First-principles data

Crystal	Space group	Theory	Result	experimental value
BiCu$_{3}$O$_{2}$(SeO$_{3}$)$_{2}$Cl	Pmmn	HSE06	theoretical smallest direct gap 3.38 eV; bandgap calculated with spin–orbit coupling (SOC) 3.25 eV	-
La2BeAl2O7	P-421m	HSE06	theoretical smallest direct gap 6.34 eV	-
NaPuW$_{2}$O$_{8}$	I$\bar{4}$	r2SCAN	theoretical smallest direct gap 0.85 eV	-
NiPtO$_{3}$	R$\bar{3}$	HSE06	theoretical smallest direct gap 3.60 eV	-
Sc$_{2}$GeTe$_{4}$	C2/m	HSE06	theoretical smallest direct gap 1.24 eV	-
BaMn$_{2}$F$_{6}$	P$\bar{3}$1m	r²SCAN+U	theoretical smallest direct gap 3.61 eV	-
Y2In3UTe6	C2/m	HSE06	theoretical smallest direct gap 0.38 eV	-
CaAg$_{2}$ZrF$_{8}$	I$\bar{4}$	HSE06	theoretical smallest direct gap 4.37 eV; bandgap calculated with spin–orbit coupling (SOC) 4.31 eV	-
CdMn$_{2}$SnO$_{6}$	R3	HSE06	theoretical smallest direct gap 1.84 eV; bandgap calculated with spin–orbit coupling (SOC) 1.61 eV	-
SrSnOTe	Pnma	HSE06	theoretical smallest direct gap 1.63 eV; bandgap calculated with spin–orbit coupling (SOC) 1.49 eV; theoretical E$_{g}$^dir (with SOC) 1.56 eV	-
RbUBr4	C2/c	r²SCAN+U	theoretical smallest direct gap 0.17 eV; bandgap calculated with spin–orbit coupling (SOC) 0.37 eV	-
K2CuP3S9	P21/c	r²SCAN+rVV10	theoretical smallest direct gap 2.07 eV	-
CaPbLaOF$_{5}$	P3m1	PBE0	theoretical smallest direct gap 6.32 eV; mass density 5.84 g/cm^3; E$_{hull}$ (compound itself excluded from the hull) 66 meV/atom	-
Rb$_{3}$Zn$_{2}$PdF$_{9}$	P$\bar{3}$m1	r2SCAN	theoretical smallest direct gap 2.07 eV	-
Cu$_{2}$Mn$_{3}$Se$_{4}$	Pna2$_{1}$	HSE06	theoretical smallest direct gap 2.18 eV	-
CaScGaO$_{4}$	Pnma	HSE06	theoretical smallest direct gap 5.46 eV; mass density 4.07 g/cm^3; E$_{hull}$ (compound itself excluded from the hull) 41 meV/atom	-
C$_{9}$H$_{16}$N$_{3}$O$_{5}$P	P$\bar{1}$	HSE06	theoretical smallest direct gap 4.35 eV; bandgap calculated with spin–orbit coupling (SOC) 4.33 eV	-
RuOBrCl	Imm2	HSE06	theoretical smallest direct gap 1.98 eV	-
MgMn$_{6}$Nb$_{4}$O$_{18}$	P3	r²SCAN+U	theoretical smallest direct gap 0.59 eV	-
AlSiCN	Pmm2	HSE06	theoretical smallest direct gap 2.37 eV	-
Sr$_{3}$Te$_{2}$Se	P$\bar{3}$m1	HSE06	theoretical smallest direct gap 3.21 eV; bandgap calculated with spin–orbit coupling (SOC) 2.19 eV; theoretical E$_{g}$^dir (with SOC) 3.04 eV	-
BiInS$_{2}$	P2$_{1}$/m	HSE06	theoretical smallest direct gap 0.25 eV; bandgap calculated with spin–orbit coupling (SOC) 0.00 eV	-
SrV(PO$_{4}$)$_{2}$	C2/m	GW (G0W0@r²SCAN)	theoretical smallest direct gap 2.59 eV; bandgap calculated with spin–orbit coupling (SOC) 2.53 eV; Z factor at the valence band edge 0.70; QP weight at the CBM 0.69	-
NaInNpBr$_{6}$	P$\bar{3}$1c	r²SCAN+rVV10	theoretical smallest direct gap 0.96 eV; bandgap calculated with spin–orbit coupling (SOC) 0.69 eV	-
Ge$_{3}$AsP$_{2}$	C2/m	GW (G0W0@r²SCAN)	theoretical smallest direct gap 1.40 eV; Z factor at the valence band edge 0.77; QP weight at the CBM 0.78; bandgap calculated with spin–orbit coupling (SOC) 1.22 eV; theoretical E$_{g}$^dir (with SOC) 1.39 eV	-
B4AsP3	I-42m	HSE06	theoretical smallest direct gap 2.06 eV; bandgap calculated with spin–orbit coupling (SOC) 1.86 eV	-
ZnAl2(SeO3)4	Pc	HSE06	theoretical smallest direct gap 5.52 eV; bandgap calculated with spin–orbit coupling (SOC) 5.43 eV	-
Rb$_{2}$MgZnF$_{6}$	Fm$\bar{3}$m	HSE06	theoretical smallest direct gap 8.25 eV; bandgap calculated with spin–orbit coupling (SOC) 8.24 eV	-
CuGeAsTe	I212121	HSE06	theoretical smallest direct gap 0.49 eV; bandgap calculated with spin–orbit coupling (SOC) 0.34 eV	-
diantimony tetroxide	P$\bar{1}$	r2SCAN	theoretical smallest direct gap 3.35 eV	SbO2 (Pna21): band gap 3.26 eV (powder, UV-vis absorption at room temperature)
lithium chromium titanate	P4$_{3}$22	HSE06	theoretical smallest direct gap 3.87 eV	-
verbeekite (palladium diselenide)	-	HSE06	theoretical smallest direct gap 1.02 eV; bandgap calculated with spin–orbit coupling (SOC) 0.89 eV; mass density 6.90 g/cm^3; E$_{hull}$ (compound itself excluded from the hull) 36 meV/atom	PdSe2 (Pbca): band gap 0.4 eV (powder, resistivity); PdSe2 (distorted pyrite-type orthorhombic, Pbca): density 6.77 g/cm³